Calculated properties

| Compound | Symmetry | Case | Method | Remark | Result | observed |
|---|---|---|---|---|---|---|
| H₂SiO | P1̄ | - | r2SCAN+D4 | - | enthalpy of formation -1.1 eV/atom | - |
| NiAs-type FeO | - | - | DFT (r2SCAN) | - | density of states within about 0.2 eV of the Fermi energy 0.670 states/eV per atom; mean Fermi speed 2.047 10⁵ m/s; largest atomic spin magnetic moment 3.517 Bohr magnetons | FeO (Fm-3m): ordered moment = 4.03 μB (for Fe, for the composition Fe₀.₉₉O, at 8 K, by neutron diffraction, on a powder) |
| Ba₃VN₃ | P6₃/m | - | DFT (r2SCAN) | - | magnetization M 0.1 μB/atom | - |
| K2CoI4 | P21/m | - | DFT (r2SCAN) | - | largest local moment 2.46 Bohr magnetons; volume magnetization μ0M 0.00 T; energy of the lowest non-ferromagnetic order relative to the ferromagnetic state -1 meV per magnetic atom | - |
| Ti2PtNiSi2 | P21/m | - | DFT (PBEsol) | - | lattice parameter a 6.208 Å; lattice constant b 3.707 Å; c 7.135 Å; mass density 8.206 g/cm³; mean distance to the closest neighbouring atom 2.401 Å; lattice parameter β (conventional cell) 90.37 deg | - |
| rock-salt LaAs | Fm3̄m | - | hybrid DFT (HSE06) | - | computed E_gap 0.0 eV | - |
| TaRuN | P4/nmm | - | DFT (LDA) | - | density of states within about 0.2 eV of the Fermi energy 0.705 states/eV per atom | - |
| MgMnF4 | Cmmm | - | DFT (PBE) | - | longest center-to-vertex distance in the Mg coordination polyhedron 2.054 Å | - |
| Fe₆Co₃Sn₇ | R3̄m | - | DFT (PBE) | - | magnetization M 0.0 μB/atom | - |
| Cd₂PCl | I4̄2d | - | r2SCAN+rVV10 | - | dn_avg/dP 9.42 10⁻³ per GPa; maximum acousto-optic figure of merit M2 for longitudinal waves 10.92 10⁻¹⁵ s³/kg; highest value of the Brillouin figure n⁷p²/(ρv) 254 10⁻⁹ m² s/kg | - |
| GeBeSeTe | P6̄m2 | - | rev-vdW-DF2 | - | enthalpy of formation -0.1 eV/atom | - |
| hexagonal NiSb | - | - | SevenNet-l3i5 (machine-learned potential) | - | mean atomic volume 18 A^3/atom | volume = 17.28 Å³/atom (diffraction) |
| BePdS₂ | P4̄m2 | - | DFT (r2SCAN) | - | mean atomic volume 17 A^3/atom | - |
| MgZnO₂ | R3m | (0001)-plane biaxial strain: +1.5% | rigid-ion Morse (force field) | - | mean atomic volume 12 A^3/atom | - |
| RbMo₃S₃ | P6₃/m | - | hybrid DFT (HSE06) | - | computed E_gap 0.0 eV | - |
| low quartz (SiO₂) | - | (0001) surface plane, 10.9 Å thick | HSE06@PBE | - | computed E_gap 5.6 eV | bulk SiO2 (quartz, P3121): band gap = 9.0 eV (approximate) |
| TiS2 | P-3m1 | sheet, 2 layers | DFT (LDA) | doubtful | density of states within about 0.2 eV of the Fermi energy 0.160 states/eV per atom | - |
| NaSnP | P6₃mc | - | PBE0@PBE | - | computed smallest direct gap 2.332 eV | - |
| HBO2 | P212121 | gap: G0W0 | the Bethe-Salpeter equation (on r2SCAN's bands) | - | BSE-calculated electron–hole binding energy of the lowest-lying spin-singlet exciton 0.937 eV; splitting between the lowest singlet and the lowest bright exciton 542 meV; energy spacing from the lowest singlet exciton (S1) to the first nondark one 542 meV; total oscillator strength of the first bright excitonic transition 1.85 per nm³; first bright exciton's oscillator strength in its most strongly absorbed polarisation 5.5 per nm³; E(S1) − E(T1) 122.6 meV | - |
| CsRb₂K₂F₅ | Immm | - | r2SCAN+rVV10 | - | minimum optical vibrational frequency 45 cm^-1; ω_max(Γ) with LO–TO splitting 305 cm^-1; summed width of the hyperbolic frequency windows 123 cm^-1 | - |
| NaBeBN₂ | Ima2 | - | DFT (r2SCAN) | without LO-TO splitting | highest-frequency Γ mode without LO–TO splitting 1326 cm^-1 | - |
| Hg₃UO₆ | R3̄ | - | hybrid DFT (HSE06) | - | computed smallest direct gap 3.02 eV | - |
| tetragonal YNbO₄ | - | - | r2SCAN+rVV10 | - | mean atomic volume 12 A^3/atom | YNbO4 (C2/c): volume = 12.36 Å³/atom (diffraction) |
| LuPdCd | P-62m | - | a learned potential, harmonic, on a structure that the potential relaxed and DFT didn't | - | lowest zone-center optical phonon frequency (MLIP, imaginary shown as negative) 65 cm^-1; highest Γ-point phonon frequency without LO-TO splitting (machine-learning potential) 180 cm^-1; lowest phonon frequency at cell-doubling wavevectors from a machine-learning potential (negative if imaginary) 35 cm^-1; imaginary soft-mode frequency from an ML potential (most negative value, 0 if none) 0 cm^-1; maximum phonon frequency (machine-learning potential) 196 cm^-1; ⟨ωph⟩ (ML potential) 104 cm^-1 | - |
| AgInS₂ | R3̄m | - | r2SCAN+rVV10 | - | hole effective mass in the heaviest direction 0.61 m_0; splitting between the top two valence bands at the VBM 1.82 eV; minimum energy separation to the next conduction band for states near the CBM 3.00 eV; smallest energy separation to the next band among states near the valence band maximum 0.07 eV; larger of the average electron and hole effective masses 0.49 m_0; contrast between the preferred directions of electrons and holes 2.3 | - |
| SnCuO2 | P4mm | sheet, 1 layer | rVV10 | doubtful | work function 5.1 eV | - |
| sphalerite (ZnS) | - | - | PBEsol, harmonic | - | minimum PBEsol ω_opt at Γ (< 0 if imaginary) 279 cm^-1; highest Γ-point phonon frequency without LO-TO splitting (PBEsol) 279 cm^-1; PBEsol frequency of the softest cell-doubling mode (negative values denote imaginary modes) 70 cm^-1; most negative imaginary-mode wavenumber calculated with the PBEsol functional (0 if none) 0 cm^-1; PBEsol highest phonon frequency ω_max 339 cm^-1; average phonon frequency (PBEsol) 214 cm^-1 | highest zone-centre phonon = 277.5 cm⁻¹ (16 K, Raman scattering) |
| alpha-GeSe | - | atomically thin sheet, 1 layer thick | rev-vdW-DF2 | - | energy of cleavage 0.5 J m⁻² | - |
| MoAlSi | P3212 | (0001) surface, 6.6 Å film | DFT (PBEsol) | - | mean distance to the closest neighbouring atom 2.567 Å; separation of the film's two opposite outermost atomic planes 4.574 Å; smallest interatomic separation 2.489 Å | - |
| CdHgZnTe₃ | Imm2 | (001)-plane biaxial strain: -3% | DFT (PBEsol) | - | strain energy 9.268 meV per atom; average of the two in-plane principal stresses (tension taken as positive) -1.552 GPa | - |
| LiMn2CrO4 | Imma | - | r2SCAN+U | - | mean atomic volume 10 A^3/atom | - |
| ThCr2Si2-type ScCo₂Si₂ | - | - | PET-OMAD-S (machine-learned potential) | - | stiffness matrix element C44 98.48 GPa; Voigt-Reuss-Hill Poisson ratio ν_VRH 0.256; aggregate compressional wave velocity VP 7.241 km/s; transverse sound velocity vt of the polycrystalline aggregate 4.146 km/s; elastic Debye temperature θD 579.8 K | - |